Calculated properties

formula & symmetry & case & functional & calculated widest gap near the Fermi level [eV] & calculated gap between filled and empty levels [eV] & experimental value \\
\hline
monoclinic indium gallium aluminum arsenide (In$_3$Ga$_2$Al$_3$As$_8$) & Cm & Sn$_{Al}$ defect (site 1 of 3), 1 in 9 & HSE & 0.978 & 0.000 & - \\
hexagonal rubidium zinc phosphide (RbZnP) & P6$_3$/mmc & As$_{P}$ defect, 1 in 18 & HSE & 1.454 & 1.454 & - \\
rhombohedral indium gallium phosphide (In$_3$Ga$_4$P$_7$) & R3m & - & r²SCAN & 1.164 & 1.164 & - \\
orthorhombic magnesium tin nitride (MgSnN$_2$) & Pna2$_1$ & - & PBE0 & 2.959 & 2.959 & MgSnN2 (alloy, Fm-3m): band gap 2.3 eV \\
CaTa4O11 & P6322 & Se substituting for O (site 3 of 3), 1 in 22 & GGA-PBEsol & 2.023 & 2.023 & undoped CaTa4O11 (P6322): band gap 4.4 eV (powder) \\
Cd7STe6 & R3m & neutral Te vacancy (site 3 of 6), 42-atom cell & TM & 0.588 & 0.588 & - \\
Bi3InSb2Te9 & - & neutral Te vacancy (site 7 of 9) in a sheet, 30-atom cell & HSE & 0.622 & 0.622 & - \\
rhombohedral yttrium silver tin selenide (Y$_3$Ag$_3$SnSe$_8$) & R$\bar{3}$m & - & r2SCAN+rVV10+SOC & 0.702 & 0.000 & - \\